Computed values

DFT (r2SCAN) predicts that Sr5O4 [I4/m] has a shear modulus G of 44 GPa and a Young's modulus (Y) of 109 GPa. DFT (r2SCAN) gives tetragonal Bi₂InSr [P4/mmm, #123] a formation enthalpy of -0.49 eV per atom. DFT (r2SCAN) gives Y4IrZn3 [P4/mmm] an intraband plasma frequency of 4.27 eV, a Fermi-surface rms average of v_F of 4.84 ×10⁵ m/s, a ρ·λ of 13.9 ×10⁻¹⁶ Ω m², a ħω_p,min of 3.30 eV, a largest principal plasma frequency of 4.68 eV and a resistivity–mean free path product along the best axis of 12.1 ×10⁻¹⁶ Ω m². r2SCAN+rVV10 predicts that monoclinic C₃H₁₂Ag₂Br₂N₆S₃ [P2/c, #13] has a cell volume per atom of 12.4 Å³/atom. Experiment gives it a volume of 12.72 Å³/atom (100 K, diffraction). DFT (r2SCAN) gives cubic AgMgY₂ [Fm3̄m, #225] an intraband plasma frequency of 3.90 eV, a Fermi-surface rms average of v_F of 3.98 ×10⁵ m/s and a ρ·λ of 13.6 ×10⁻¹⁶ Ω m². hybrid DFT (HSE06) predicts that 2H-AgGaO₂ (213̄0) (outermost layer AgO₂, subsurface 2 Ga, from the bulk band edges) has a CBM depth below vacuum of 3.98 eV. vdW-DF-cx predicts that cubic GaS₈V₄ has a lattice parameter along the a axis of 9.543 Å. Experimentally, it has a = 9.665 Å (295 K, synchrotron powder X-ray diffraction). HSE06 + spin-orbit coupling gives free holes in cuprite (Cu₂O) a Seebeck coefficient S at room temperature and doping concentration 1e+18 cm⁻³ of 479 μV K⁻¹, a Seebeck coefficient S at room temperature and doping concentration 1e+19 cm⁻³ of 290 μV K⁻¹, a Seebeck coefficient S at room temperature and doping concentration 1e+20 cm⁻³ of 149 μV K⁻¹ and a Seebeck coefficient S at room temperature and doping concentration 1e+21 cm⁻³ of 105 μV K⁻¹. DFT (r2SCAN) gives hexagonal BaTa₃Zn₅ [P6̄m2, #187] a theoretical bandgap energy of 0.00 eV. DFT (r2SCAN) predicts that tetragonal AlIrMg₂Ni [I4mm, #107] has a cell volume per atom of 15.0 Å³/atom. DFT (r2SCAN) predicts that LuCuS2 [Pnma] has a second-order elastic constant C44 of 30.9 GPa, a second-order elastic constant C55 of 48.0 GPa and a second-order elastic constant C66 of 32.4 GPa. MACE-MPA-0 (machine-learned potential) gives hexagonal Al₃Ir₂Y [P6/mmm, #191] (remark: without LO-TO splitting) a highest-frequency Γ mode without LO–TO splitting of 365 cm^-1. HSE06+BSE predicts that CaO (P = 8 GPa) has an electron–hole binding energy of the lowest direct excitonic state of 0.464 eV and a refractive index at 589 nm including excitonic effects of 2.039. Experiment gives CaO (lime, cubic, Fm-3m) at ambient pressure a refractive index of 1.84 (at 589 nm). r2SCAN+rVV10 gives tetragonal AcCl₆NaPb [P4₂nm, #102] a cell volume per atom of 31.9 Å³/atom. r2SCAN+rVV10 gives monoclinic Br₈Cu₂PdTl [P2/m, #10] a magnitude of m_s(Cu) with SOC of 0.28 Bohr magnetons. DFT (r2SCAN) predicts that Ge2Sn2SeTe3 [C2/m] (remark: doubtful: the gap is so narrow that the bands may be inverted) has a harmonic mean of the directional hole effective masses of 0.032 m_0.